Crystal, Symmetry, experiment, Functional, Remark, Result
chalcopyrite copper indium ditelluride, -, band gap = 1.0 eV, DD-r²SCANH with spin-orbit coupling, -, calculated band gap 0.7 eV
K2NiF4-type Ba2ZrO4, -, -, r²SCAN, -, one-dimensional r.m.s. amplitude of vibration of barium atoms at 0 K 0.037 angstrom; one-dimensional r.m.s. amplitude of vibration of zirconium atoms at 0 K 0.032 angstrom; one-dimensional r.m.s. amplitude of vibration of oxygen atoms at 0 K 0.066 angstrom
amorphous Si63Al37 oxynitride with 19% N, -, -, r²SCAN+rVV10, a learned potential made the glass, density 2.668 g/cm³; E-modulus 117.036 GPa; mean coordination of the cations 4.096; average bond length 1.713 angstrom; formation energy per atom -2.606 eV/atom
Na3Sr2EuBiAs2, Amm2, -, r²SCAN+rVV10, -, μ_Eu 6.94 μ_B; μ_As -0.03 μ_B
lutetium scandium oxide, "P6_3cm, #185", -, r²SCAN, -, K/G 2.19; speed of sound (longitudinal) 6.26 km s⁻¹; transverse sound velocity 3.34 km s⁻¹; mean sound speed 3.73 km s⁻¹; Debye characteristic temperature 473 K; theoretical minimum κL 1.3 W m-1 K-1
Tb3Co2Ge3, "Cmcm, #63", -, r²SCAN, -, average Bader charge of Tb 1.48 e; average Bader charge of Co -0.50 e; average Bader charge of Ge -1.14 e
MgCO3(10−14) with an Ir(111) overlayer, -, -, r²SCAN+rVV10, -, vertical distance across the interface 2.40 angstrom
FeV(PO4)2F2, "P-1, #2", -, r²SCAN+U, -, electron DOS mass mde 5.7 m_0; NC (300 K) 3.4e+20 per cm³; energy of the next same-spin conduction band above the lowest conduction band 0.01 eV; mh 5.9 m_0; density of states effective mass of holes 6.7 m_0; effective density of states in the valence band at room temperature 4.3e+20 per cm³
MgZnPdO4, "Imma, #74", -, r²SCAN, -, optical dielectric constant 5.78; ionic part of the relative permittivity 4.89; refractive index (RI) 2.41; birefringence magnitude 0.396; sub-gap reflectivity R 0.170; electronic polarisability 11.1 Å³ per formula unit
Cu2Ga2Se3S, C2, -, r²SCAN, -, phonon contribution to the Helmholtz free energy (T = 50 K) 31 meV atom⁻¹; phonon contribution to the Helmholtz free energy (T = 100 K) 27 meV atom⁻¹; phonon contribution to the Helmholtz free energy (T = 200 K) 7 meV atom⁻¹; phonon contribution to the Helmholtz free energy (T = 298 K) -24 meV atom⁻¹; phonon contribution to the Helmholtz free energy (T = 600 K) -160 meV atom⁻¹; phonon contribution to the Helmholtz free energy (T = 1000 K) -401 meV atom⁻¹
La4Ag3Si, "P4/mmm, #123", -, r²SCAN, -, nearest-neighbour La–Si distance 3.16 angstrom; nearest-neighbour La–Ag distance 3.27 angstrom
Ba2Rh3AuSn4, "P-4m2, #115", -, r²SCAN, -, interband imaginary permittivity ε″ at 0.5 eV 82; interband imaginary permittivity ε″ at 0.75 eV 49; interband imaginary permittivity ε″ at 1 eV 31; interband imaginary permittivity ε″ at 1.25 eV 20; interband imaginary permittivity ε″ at 1.5 eV 14; interband imaginary permittivity ε″ at 2 eV 12